Simulation summary

As measured, Lu2Si2O7 (C2/m) has a linear thermal expansion coefficient of 5.4 10⁻⁶/K (polycrystal, 295 to 1523 K, dilatometry up to 1250 °C).
Q: What does DFT (PBEsol) give for β-Lu$_2$Si$_2$O$_7$?
A: The lowest optical phonon frequency at Γ (imaginary shown as negative) is 89.30 cm⁻¹, the α$_V$/3 (300 K) is 1.315 10⁻⁶/K, the Grüneisen coefficient at a temperature of 300 K is 0.260, the C$_p$ at 300 K is 190.6 J/(mol K) and the S(298.15 K) is 197.9 J/(mol K).

Task: estimate the PET-OMAD-S (machine-learned potential) result for YScN$_2$ in R3m, rhombohedral.
Answer: lowest optical phonon frequency at Γ (imaginary shown as negative) 118.1 cm⁻¹, α$_V$/3 (300 K) 3.239 10⁻⁶/K, Grüneisen coefficient at a temperature of 300 K 0.602, C$_p$ at 300 K 78.60 J/(mol K) and S(298.15 K) 77.36 J/(mol K)

Q: What does PET-OMAD-S (machine-learned potential) give for Al$_2$InP$_2$As in I$\bar{4}$m2, tetragonal?
A: The lowest optical phonon frequency at Γ (imaginary shown as negative) is 73.49 cm⁻¹, the α$_V$/3 (300 K) is 3.600 10⁻⁶/K, the Grüneisen coefficient at a temperature of 300 K is 0.484, the C$_p$ at 300 K is 131.58 J/(mol K) and the S(298.15 K) is 165.78 J/(mol K).

In experiments on SrB6 (Pm-3m), the linear thermal expansion coefficient is 6.7 10⁻⁶/K (CaB6 type).
Q: What does DFT (PBEsol) give for SrB$_6$ in Pm$\bar{3}$m, cubic?
A: The lowest optical phonon frequency at Γ (imaginary shown as negative) is 160.1 cm⁻¹, the α$_V$/3 (300 K) is 4.711 10⁻⁶/K, the Grüneisen coefficient at a temperature of 300 K is 1.004, the C$_p$ at 300 K is 94.64 J/(mol K) and the S(298.15 K) is 80.64 J/(mol K).

Task: estimate the DFT (PBEsol) result for ordered Cd$_{0.75}$Zn$_{0.25}$S in P$\bar{4}$m2, tetragonal.
Answer: lowest optical phonon frequency at Γ (imaginary shown as negative) 44.10 cm⁻¹, α$_V$/3 (300 K) 4.750 10⁻⁶/K, Grüneisen coefficient at a temperature of 300 K 0.566, C$_p$ at 300 K 46.12 J/(mol K) and S(298.15 K) 69.28 J/(mol K)

In experiments on AlTi (L1_0, P4/mmm), the linear thermal expansion coefficient is 11 10⁻⁶/K. In experiments on AlTi (P4/mmm), the linear thermal expansion coefficient is 11 10⁻⁶/K (296 to 1273 K) and the heat capacity is 48.6 J/(mol K).
Task: estimate the DFT (PBEsol) result for AlTi in I4$_1$/amd, tetragonal.
Answer: lowest optical phonon frequency at Γ (imaginary shown as negative) 201.9 cm⁻¹, α$_V$/3 (300 K) 9.065 10⁻⁶/K, linear thermal expansivity normal to the c-axis at 300 K 9.298 10⁻⁶/K, CTE ∥ c at 300 K 8.600 10⁻⁶/K, Grüneisen coefficient at a temperature of 300 K 1.369 and C$_p$ at 300 K 45.54 J/(mol K)

Task: estimate the DFT (PBEsol) result for Bi$_2$LuO$_4$I in P4/mmm, tetragonal.
Answer: lowest optical phonon frequency at Γ (imaginary shown as negative) 58.59 cm⁻¹, α$_V$/3 (300 K) 13.60 10⁻⁶/K, Grüneisen coefficient at a temperature of 300 K 1.381, C$_p$ at 300 K 175.44 J/(mol K) and S(298.15 K) 236.00 J/(mol K)